Compound  Space group  Case  Theory  Remark  Result  measured
Dy₄GaSbS₉  Aea2  single point on the r2SCAN geometry  HSE06  4f levels left out  theoretical least direct gap 3.18 eV  band gap 2.58 eV (orthorhombic)
sodium indate  R3̄m  single point on the r2SCAN geometry  G0W0@PBE  -  theoretical least direct gap 3.94 eV  band gap 3.9 eV (rhombohedral delafossite, powder, diffuse reflectance spectroscopy)
BiCu₃O₂(SeO₃)₂Cl  Pmmn  -  r2SCANh  -  theoretical least direct gap 2.62 eV  -
Li₂HgGeSe₄  I4̄2m  -  HSE06  -  theoretical least direct gap 1.93 eV; theoretical band gap with spin-orbit coupling 1.79 eV; theoretical least direct gap with spin-orbit coupling 1.79 eV  Li2HgGeSe4 (orthorhombic, Pmn21): band gap 2.27 eV
La₃N₂Br₃  Cmcm  -  HSE06  -  theoretical least direct gap 2.50 eV; theoretical band gap with spin-orbit coupling 2.12 eV  -
RbLiCdS2  I-4m2  -  HSE06  -  theoretical least direct gap 3.06 eV; theoretical band gap with spin-orbit coupling 3.06 eV  -
Y₄N₂Te₂Se  C2/m  -  HSE06  -  theoretical least direct gap 1.14 eV; theoretical band gap with spin-orbit coupling 1.04 eV; theoretical least direct gap with spin-orbit coupling 1.10 eV  -
CaCd₂Se₂S  Cmc2₁  -  r2SCAN+rVV10  -  theoretical least direct gap 2.13 eV  -